We ran r2SCAN+rVV10 on MoIn₂O₆ (space group P321, #150) and found that its magnetic moment is 0.00 Bohr magnetons per atom. When InBr (space group I4₁/amd, #141) is calculated with r2SCAN+SOC, the r²SCAN bandgap including SOC is 1.13 eV. As measured, InBr (Cmcm) has a band gap of 2.13 eV (an indirect exciton gap, at 2 K, by wavelength-modulated absorption, on a single crystal). When Mo₈W (space group I4/mmm, #139) is calculated with GGA-PBEsol, the lowest zone-centre optic mode frequency (negative when imaginary) is 126.0 cm⁻¹. When MgGa2SnN4 (space group I-42m) is calculated with r²SCAN, the highest infrared-active longitudinal optical mode frequency is 720 cm⁻¹. We ran r²SCAN on Fe₂NbB₄ (space group Immm, #71) and found that its real part of the dielectric constant at a wavelength of 633 nm is 6.0 and its imaginary dielectric function ε_2(633 nm) is 23. We ran r2SCAN+rVV10 with HSE06 band edges on P on N's site in C6H3N2SBr (space group P-1) (site 2i at 0.36 0.05 0.69, in equilibrium with the phases into which the crystal would decompose) and found that its formation energy with the Fermi level at midgap is 1.83 eV. When TmNaGeO₄ (space group Pnma, #62) is calculated with r²SCAN, the n-type DOS effective mass is 0.43 m0, the N_C (300 K) is 7.1e+18 per cm³, the energy distance from the lowest conduction band to the next is 1.22 eV, the effective hole mass is 3.4 m0, the valence-band density-of-states effective mass is 6.8 m0 and the effective density of states in the valence band at room temperature is 4.5e+20 per cm³. When Zr₀.₆₁Nb₀.₃₉Ox glass is calculated with r2SCAN+rVV10 (remark: a learned potential made the glass; this method failed its lab check; its conductivities tend to be low), the κ_AF(100 K) is 0.460 W/mK, the κ_AF(150 K) is 0.653 W/mK, the κ_AF(200 K) is 0.793 W/mK, the κ_AF(250 K) is 0.893 W/mK, the κ_AF(400 K) is 1.06 W/mK and the κ_AF(500 K) is 1.11 W/mK. We ran r2SCAN+U on DyCrO4 (space group I4122) and found that its elastic constant C11 is 242 GPa, its elastic constant C12 is 63.5 GPa, its elastic constant C13 is 93.4 GPa, its elastic constant C33 is 329 GPa, its elastic constant C44 is 51.8 GPa and its elastic constant C66 is 17.2 GPa. When a sheet of Mn₂CdBr₆ (space group P3̄1m, #162) (2 ML) is calculated with r2SCAN+rVV10 (remark: doubtful), the direction-averaged hole mass m_h (harmonic mean) is 0.994 m0. We ran r2SCAN+rVV10 on C₂₆H₂₂Cu₃N₈O₁₀ (space group P1̄, #2) and found that its valence band edge splitting ΔE_v between spin channels is 0.00 eV and its conduction band edge splitting ΔE_c between spin channels is 0.26 eV. When CaSiF₆ (space group Fm3̄m, #225) is calculated with HSE06, the calculated smallest valence-to-conduction band separation at the same k-point is 9.72 eV.